Computed values

At the r²SCAN+U+rVV10 level, CsZnFe2Cl8 (space group C2/m) shows a m(Fe) of 3.71 Bohr magnetons.

At the r2SCAN level, B2 Mn3 Zr1 (space group P6/mmm, no. 191) shows a m(Zr) of -0.38 Bohr magnetons, a m(Mn) of 2.09 Bohr magnetons and a m(B) of -0.17 Bohr magnetons.

According to r2SCAN, Eu1 Ge1 Ni1 (space group P21/c, no. 14) has a m(Eu) of 6.72 Bohr magnetons and a m(Ni) of -0.04 Bohr magnetons.

According to r2SCAN, O1 Rh1 (space group P42/mmc, no. 131) has a m(Rh) of 0.12 Bohr magnetons.

At the r2SCAN level, Mo1 Ni2 Rh6 (space group C2/m, no. 12) shows a m(Mo) of -0.11 Bohr magnetons and a m(Ni) of 0.43 Bohr magnetons.

At the r²SCAN+U level, CuCoCrO4 (space group P4122) shows a m(Cu) of -0.60 Bohr magnetons, a m(Co) of 0.04 Bohr magnetons and a m(Cr) of 2.37 Bohr magnetons.

According to r²SCAN+rVV10, Y6AlBi2 (space group P-62m) has a m(Al) of -0.09 Bohr magnetons.

According to r2SCAN, Au5 Ni2 Pd5 (space group C2/m, no. 12) has a m(Ni) of 1.10 Bohr magnetons.

According to r2SCAN, EuCo2P2 (space group I4/mmm) has a m(Eu) of 6.73 Bohr magnetons and a m(Co) of 0.64 Bohr magnetons. As measured, it has an ordered moment of 6.9 μB (ThCr2Si2-type tetragonal, single crystal, for Eu, 15 K, single-crystal neutron diffraction).

At the r2SCAN level, Cu4 Sc3 Zr1 (space group P4/mmm, no. 123) shows a m(Zr) of 0.38 Bohr magnetons.

At the r²SCAN+U level, Cs4 Ge8 O20 U1 (space group P21/c, no. 14) shows a m(U) of 1.66 Bohr magnetons.

At the r2SCAN level, Mn1 Nb1 Zr1 (space group I4mm, no. 107) shows a m(Nb) of -0.63 Bohr magnetons and a m(Mn) of 3.28 Bohr magnetons.

At the r2SCAN level, Fe8 Sc3 V1 (space group R3m, no. 160) shows a m(V) of -2.51 Bohr magnetons.

At the r2SCAN level, Ba2 Cs1 O6 Pu1 (space group P21/c, no. 14) shows a m(Pu) of 1.17 Bohr magnetons.

At the r²SCAN+rVV10 level, K3 Pa1 Pu2 Te6 (space group C2/m, no. 12) shows a m(Pa) of 1.19 Bohr magnetons and a m(Pu) of 5.23 Bohr magnetons.

According to r²SCAN+rVV10, Co1 Mn1 Se4 (space group P2/m, no. 10) has a m(Co) of -0.08 Bohr magnetons and a m(Mn) of 3.16 Bohr magnetons.

At the r2SCAN level, Fr3KHg2F9 (space group P-3m1) shows a m(Hg) of 0.16 Bohr magnetons.

According to r2SCAN, Ga4 Mn1 Rh3 (space group P4/mmm, no. 123) has a m(Mn) of 3.27 Bohr magnetons.

According to r2SCAN, Ba3In2OsO9 (space group Immm) has a m(Os) of 0.89 Bohr magnetons.

According to r2SCAN, CaEu3Nb2O9 (space group P-3m1) has a m(Nb) of 0.04 Bohr magnetons.

At the r²SCAN+rVV10 level, Br15 Ni1 Zr6 (space group Im-3m, no. 229) shows a m(Ni) of 0.34 Bohr magnetons and a m(Zr) of 0.06 Bohr magnetons.

According to r2SCAN, orthorhombic MnCoSi (space group Pnma) has a m(Mn) of 3.36 Bohr magnetons, a m(Co) of 0.83 Bohr magnetons and a m(Si) of -0.10 Bohr magnetons. Experimentally, MnCoSi (Pnma) has an ordered moment of 2.2 μB (powder, for Mn, neutron diffraction) and an ordered moment of 0.4 μB (for Co, 4.2 K, neutron diffraction).

At the r2SCAN level, Gd2Co17 (space group R-3m) shows a m(Gd) of -7.32 Bohr magnetons.

At the r2SCAN level, Al1 Co2 Mn1 (space group P4/mmm, no. 123) shows a m(Co) of 0.76 Bohr magnetons, a m(Mn) of 2.97 Bohr magnetons and a m(Al) of -0.09 Bohr magnetons.